CrSnSe2 (space group P21/m) by r²SCAN+rVV10 => states at the Fermi level 0.33 per eV per atom
Sr₃MgGa₂ (space group P4/mmm, #123) by r²SCAN => plasma frequency 4.30 eV, rms Fermi velocity 5.97 ×10⁵ m/s, resistivity times mean free path 16.7 ×10⁻¹⁶ Ω m², lowest plasma frequency 3.70 eV, highest plasma frequency 4.58 eV, resistivity times mean free path along best axis 15.4 ×10⁻¹⁶ Ω m²
ZnBeSe₂ (space group P4̄m2, #115), electrons as charge carriers by r²SCAN + spin-orbit coupling => Seebeck coefficient at 300 K (doping 1e+18 per cm³) -346 μV/K, Seebeck coefficient at 300 K (doping 1e+19 per cm³) -180 μV/K, Seebeck coefficient at 300 K (doping 1e+20 per cm³) -100 μV/K, Seebeck coefficient at 300 K (doping 1e+21 per cm³) -44 μV/K
(110)-oriented NaCaAsO₄ surface (space group Pnma, #62), top layer 2 O, then AsO, from the bulk band edges by HSE => surface electron affinity 2.68 eV
NaZnGaF₆ (space group P3̄1c, #163) by r²SCAN => field gradient Vzz (Na) -0.051 ×10²¹ V/m², field gradient's asymmetry (Na) 0.00, quadrupole coupling size (Na) 0.129 MHz, highest NQR line (Na) 0.064 MHz, field gradient Vzz (Zn) 2.19 ×10²¹ V/m², field gradient's asymmetry (Zn) 0.00
MnHfO₃ (space group R3̄, #148) by r²SCAN+U => elastic constant (C11) 294 GPa, elastic constant (C12) 155 GPa, elastic constant (C13) 96.7 GPa, elastic constant (C33) 206 GPa, elastic constant (C44) 44.5 GPa, elastic constant (C14) 12.1 GPa
CsKSn₂O₃ (space group R3̄m, #166) by HSE => calculated band gap 1.49 eV
C14H18Cl2N6O6 (space group P-1) by r²SCAN+rVV10 => field gradient Vzz (Cl) 34.2 ×10²¹ V/m², field gradient's asymmetry (Cl) 0.15, quadrupole coupling size (Cl) 67.6 MHz, highest NQR line (Cl) 33.9 MHz
TlBi2Cl7 (space group P-1) by r²SCAN+rVV10 => electrons per atom (filled shells, Cl 3p) 5.4, band centre from the valence band top (filled shells, Cl 3p) -1.65 eV
As₂TeSe₂ (space group R3̄m, #166) by r²SCAN and r²SCAN+rVV10 (remark: has imaginary modes) => electronic permittivity 39.0, refractive index 6.24, birefringence 2.025, reflectance below the gap 0.524, electronic polarisability 27.3 Å³ per formula unit, highest polar longitudinal frequency 213 cm-1
RbSn₂(PO₄)₃ (space group R3̄, #148), Rb vacancy, Wyckoff position 3a (0, 0, 0) by HSE (remark: further charges may be stable) => transition level above valence band (0/-1) 0.67 eV, transition level below conduction band (0/-1) 5.03 eV
film of Ba₂Nb₅O₉ (001) on K₂MgH₄ (001) by r²SCAN+rVV10 => shortest distance across 2.02 Å, interface dipole 1.72 eV
film of Sr₃SnO (100) on MgS (100) by r²SCAN+rVV10 => shortest distance across 2.17 Å, interface dipole -0.07 eV
La₃AuGeS₇ (space group P6₃, #173) by r²SCAN => mean Bader charge (La) 1.95 e, mean Bader charge (Au) 0.00 e, mean Bader charge (Ge) 1.44 e, mean Bader charge (S) -1.04 e
NbPtSi (space group P6₃mc, #186), in the unit cell of HfPtSi by r²SCAN => density of states within about 0.2 eV of the Fermi level 0.967 states/eV per atom, Drude plasma energy (mean over directions) 3.121 eV, Drude plasma energy (in the basal plane) 2.676 eV, Drude plasma energy (along c) 3.860 eV, resistivity times mean free path, ρλ (mean over directions) 13.32 10⁻¹⁶ Ω m², resistivity times mean free path, ρλ (in the basal plane) 15.54 10⁻¹⁶ Ω m²
SrRhSn (space group P4/nmm), +3% uniaxial strain along [110] by rev-vdW-DF2 => lowest optical phonon at the zone centre (negative if imaginary) 64.55 cm⁻¹
CaPd6Bi4 (space group P-6m2) by r²SCAN => energy of formation -0.34 eV/atom
Rb₃Tl₂PaSe₆ (space group C2/m, #12) by r²SCAN+rVV10 => mean Bader basin volume (Rb) 28.7 Å³, mean Bader basin volume (Tl) 26.3 Å³, mean Bader basin volume (Pa) 20.4 Å³, mean Bader basin volume (Se) 36.9 Å³
Al₀.₇₆Si₀.₁₆Y₀.₀₈O₁.₅₈ glass by r²SCAN with HSE06's shift (remark: a learned potential made the glass) => calculated Tauc gap 6.150 eV, refractive index at 633 nm 1.673
Sc₃In₃Ga₂N₈ (space group C2/m, #12), neutral Ga-on-In antisite (site 1 of 2), simulation box of 48 atoms by r²SCAN => mean outward shift of the defect site's first shell of neighbours -0.089 Å, largest shift of a host atom 0.110 Å
YScOSe₂ (space group P4/nmm, #129) by r²SCAN shifted to the HSE06 gap => refractive index at 589 nm (across c) 2.85, refractive index at 589 nm (along c) 3.11
NaTb(SO₄)₂·H₂O (space group P3₁21, #152) by r²SCAN shifted to the HSE06 gap => refractive index at long wavelengths 1.61, electronic permittivity 2.59, refractive index at 589 nm 1.62, birefringence at long wavelengths 0.037, birefringence at 589 nm 0.039, Abbe number 78
NaCaSiO₃(OH) (space group P2₁, #4), N incorporated on the O sublattice, 2a site (0.29, 0.69, 0.29), most favorable growth conditions for the defect by r²SCAN with HSE06 band edges => formation energy with Fermi level in mid gap 3.21 eV
Rb₂K₂SI₂ (space group I4/mmm, #139) by r²SCAN + spin-orbit coupling => valence spin splitting 0.00 meV, valence spin splitting coefficient α 0.00 eV Å, conduction spin splitting 0.00 meV, conduction spin splitting coefficient α 0.00 eV Å
La₂ZrSe₅ (space group Pnma, #62) by r²SCAN+rVV10 => energy above hull 0.0 meV/atom, cohesive energy 5.60 eV/atom, density 6.39 g/cm³
Ag3SiS4 (space group I-42m) by isotropic Eliashberg theory in r²SCAN => superconducting temperature by isotropic Eliashberg theory 3.1 K
AlIn₂GaPAs₃ (space group Cm, #8) by PBEsol+D3 (remark: doubtful: it includes the strain energy of another functional's geometry) => energy of formation -0.28 eV/atom
AgZr₃S₆ (space group R3̄, #148) by r²SCAN => elastic constant (C15) 1.9 GPa
Ti₂O₃ (space group Immm, #71) by vdW-DF3-opt2 => volume 10.5 Å³/atom; vs experiment: Ti2O3 (R-3c): volume 10.53 Å³/atom (diffraction)
HfZr₁₂Al₃ (space group P4/mmm, #123) by r²SCAN => volume 21.6 Å³/atom
AgAuSn (space group F4̄3m, #216) by r²SCAN-L => density of states within about 0.2 eV of the Fermi level 0.386 states/eV per atom, mean Fermi velocity 10.59 10⁵ m/s
MgTiMoO₆ (space group P4₂nm, #102) by HSE => calculated least direct gap 2.60 eV, calculated band gap with spin-orbit coupling 2.59 eV